First-principles data

trigonal Nb-V-Mo compound Nb₄VMo [P3̄m1]
functional: r2SCAN meta-GGA
magnetic moment at the V site: 1.01 μ_B
magnetic moment at the Mo site: -0.04 μ_B

Fm-3m PtIn2(111) on Fm-3m Ir(111)
functional: r2SCAN+rVV10
work per unit area to separate the interface into two free surfaces: 3.02 J/m²
d_min (film–substrate): 2.74 Å
contact potential difference (CPD): -1.49 eV

hexagonal SmAgSi (samarium silver silicide) [P6̄2m]
functional: r2SCAN meta-GGA
N_5d(E_F) of Sm in states/(eV·Sm atom): 0.21
N_4d(E_F) of Ag in states/(eV·Ag atom): 0.021
N_3p(E_F) of Si in states/(eV·Si atom): 0.12

Ba2Cu2Cd2S5 [C2/m]
functional: r2SCAN meta-GGA
√⟨u_a²⟩ of Cd at 298 K: 0.110 Å
b-axis RMS displacement of Cd at 298 K: 0.113 Å
rms displacement of Cd along c at 298 K: 0.146 Å
√⟨u_a²⟩ of S at 298 K: 0.117 Å
b-axis RMS displacement of S at 298 K: 0.102 Å
rms displacement of S along c at 298 K: 0.112 Å

Ba4CaMg5 [P4/mmm]
functional: r2SCAN meta-GGA
ħω_p: 3.55 eV
RMS Fermi velocity: 4.94 ×10⁵ m/s
bulk resistivity × electron mean free path: 20.2 ×10⁻¹⁶ Ω m²
plasma frequency along the direction where it is lowest: 3.23 eV
maximum plasma energy ħω_p: 3.69 eV
ρ × λ (best axis): 18.2 ×10⁻¹⁶ Ω m²

orthorhombic W₂Rh₃B₅ (tungsten rhodium boride) [Imm2]
functional: r2SCAN meta-GGA
remark: metallic, and in good metals electrons carry most of the heat
Pugh ratio (K/G): 1.71
longitudinal acoustic velocity: 6.63 km/s
transverse sound velocity: 3.80 km/s
average acoustic velocity: 4.22 km/s
T_Debye: 574 K
lower limit of lattice thermal conductivity: 1.6 W/(m·K)

orthorhombic silver antimony sulfide [Pnma]
functional: HSE06+D3
mean atomic volume: 22.2 Å³/atom
experiment: AgSbS2 (C2/c): volume = 23.17 Å³/atom (diffraction)

Pm-3m BaZrO3(110) on P63/m Ba4Ta2O9(0001), fit 2
functional: r2SCAN+rVV10 with HSE06 band edges
barrier height for holes going from the film to the substrate: -0.583 eV
barrier height for electrons going from the substrate to the film: -1.50 eV

tetragonal Sc-Zr-Al compound Sc₃ZrAl₂ [P4/mmm]
functional: r2SCAN meta-GGA
N_3d(E_F) of Sc in states/(eV·Sc atom): 0.70
N_4d(E_F) of Zr in states/(eV·Zr atom): 1.10
N_3p(E_F) of Al in states/(eV·Al atom): 0.20

rhombohedral AuScS₂ (gold scandium sulfide) [R3̄m]
functional: r2SCAN meta-GGA
remark: doubtful
electron effective mass m*: 0.42 mₑ

monoclinic barium bismuth oxyborate [P2₁/m]
functional: r2SCAN meta-GGA
shortest B–O bond length: 1.48 Å
shortest Bi–O bond length: 2.14 Å
shortest Ba–O bond length: 2.68 Å

cubic MgNi₃B (magnesium nickel boride) [Pm3̄m]
functional: r2SCAN meta-GGA
relative change in magnetic moment per unit volumetric strain, (dM/M)/(dV/V): 3.00

cubic Ta₄Pt₂C (tantalum platinum carbide) [Fd3̄m]
functional: r2SCAN meta-GGA
N_5d(E_F) of Ta in states/(eV·Ta atom): 0.86
N_5d(E_F) of Pt in states/(eV·Pt atom): 0.35
N_2p(E_F) of C in states/(eV·C atom): 0.060

Sc2FePtC [P4/mmm]
functional: r2SCAN meta-GGA
mean atoms-in-molecules (AIM) charge on Sc: 1.69 e
mean atoms-in-molecules (AIM) charge on Fe: 0.30 e
mean atoms-in-molecules (AIM) charge on Pt: -1.85 e
mean atoms-in-molecules (AIM) charge on C: -1.83 e

hexagonal Li₃FeSi₂O₇ [P6₃]
functional: HSE06 hybrid DFT
theoretical VBM–CBM gap: 4.09 eV

tetragonal SrCuSF(102) surface [P4/nmm], terminated by CuF over SrS
functional: r2SCAN meta-GGA
out-of-plane displacement of outer fluorine atoms (positive away from the slab centre): 0.12 Å
out-of-plane displacement of outer copper atoms (positive away from the slab centre): -0.49 Å